First-principles data

With DFT-PBEsol, we obtain for trigonal Li3Pd2Pt [No. 164] a resistivity of a square wire of width 8 nm at 300 K of 8.0 μΩ·cm.
With DFT-PBEsol, we obtain for TiMoB4 [Immm] an E_form of -0.78 eV/atom.
With r2SCAN+U, we obtain for cubic CaMn4Fe3O12 [No. 204] a crystal density of 5.18 g/cm3, a formation energy with respect to competing phases of 128 meV/atom and an electronic density of states at the Fermi level N(E_F) of 0.14 per eV per atom.
With rev-vdW-DF2, we obtain for hexagonal boron nitride [No. 187] ((0001) biaxial strain, ε = -3%) a strain along the (0001) plane normal of -0.153 %.
With DFT-PBE, we obtain for tetragonal SrBaF4 [No. 123] a B_0 of 59 GPa.
Calculations on hexagonal PbZnS2 [No. 186] with DFT-PBEsol yield an average electron effective mass of 0.41 m0.
Calculations on tetragonal LaY4Pd3 [No. 123] with DFT-r2SCAN yield a net magnetization of 0.00 μB/atom.
Calculations on 2H-tin disulfide ((0001) biaxial strain, ε = +0.75%) with r2SCAN+rVV10 yield a hole eff. mass (directional harmonic avg.) of 0.580 m0, an E_strained − E_unstrained of 1.295 meV/atom and an average in-plane normal stress (+ tensile, − compressive) of 1.197 GPa.
Calculations on Sr2YbNbO6 [P21/c] with DFT-r2SCAN yield a maximum atomic magnetic moment μ_max of 0.94 μB and a μ_0M of 0.00 T.
Calculations on CaRh2P2 [I4/mmm] with PET-OMAD-S (machine-learned potential) yield a VRH shear modulus G of 76.16 GPa, an E_VRH of 193.4 GPa, an elastic tensor component C11 of 225.4 GPa, an elastic tensor component C12 of 94.48 GPa, an elastic tensor component C13 of 96.21 GPa and an elastic tensor component C33 of 237.5 GPa.
Calculations on ilmenite-type zinc metasilicate [No. 148] with GW (G0W0 from r2SCAN) yield a computed band-gap energy of 6.90 eV.
With r2SCAN+D4, we obtain for rhombohedral NaInSe2 [No. 166] a computed band-gap energy of 1.49 eV.
Calculations on Cs2AsCl5 [Cmcm] with r2SCAN+rVV10 yield a cell volume per atom of 34.0 Å³ per atom.
With PET-MAD-S 1.6 (machine-learned potential), we obtain for trigonal Zn6SSe5 [No. 156] a lowest ω_opt(Γ) (< 0 if imaginary) of 33.47 cm-1.
With DFT (LDA), we obtain for Ca2PCl [P3m1] (remark: doubtful) a hole eff. mass (directional harmonic avg.) of 1.144 m0.
With r2SCAN+rVV10 with independent particles and r2SCAN+rVV10's gap, we obtain for orthorhombic CsYHgTe3 [No. 63] (gap: own, wavelength: 2000, thickness: 500) a high-frequency dielectric constant ε_∞ in the independent-particle approximation of 7.73.
With DFT-PBEsol, we obtain for cubic silver hexachloroplatinate [No. 225] an average electron effective mass of 0.48 m0.
Calculations on orthorhombic TaVC [No. 29] with DFT-r2SCAN yield a crystal density of 10.95 g/cm3, a formation energy with respect to competing phases of 71 meV/atom, a cohesive energy E_c of 7.31 eV/atom and an electronic density of states at the Fermi level N(E_F) of 0.41 per eV per atom.
As measured, Sr2NCl (R-3m) has a volume of 22.81 Å³/atom (diffraction). With vdW-DF2, we obtain for rhombohedral strontium nitride chloride [No. 166] a cell volume per atom of 24.4 Å³ per atom.
Calculations on trigonal silicon carbide [No. 156] ((0001) biaxial strain, ε = -1.5%) with GFN1-xTB (tight binding) yield an E_strained − E_unstrained of 7.768 meV/atom and an average in-plane normal stress (+ tensile, − compressive) of -7.360 GPa.
Calculations on Hg2STe [P3m1] with rSCAN yield a cell volume per atom of 30.8 Å³ per atom.
Calculations on hexagonal Li3Tc3Ir4Pd2 [No. 187] with DFT-r2SCAN yield an E_form of -0.27 eV/atom.
Calculations on La4Ga2N5 [C2/m] with PET-OMat-S (machine-learned potential) yield an E_form of -0.98 eV/atom.
Calculations on rhombohedral Pd2Sn4Bi3 [No. 166] with DFT-r2SCAN yield a crystal density of 9.04 g/cm3, a formation energy with respect to competing phases of 66 meV/atom, a cohesive energy E_c of 3.28 eV/atom and an electronic density of states at the Fermi level N(E_F) of 0.47 per eV per atom.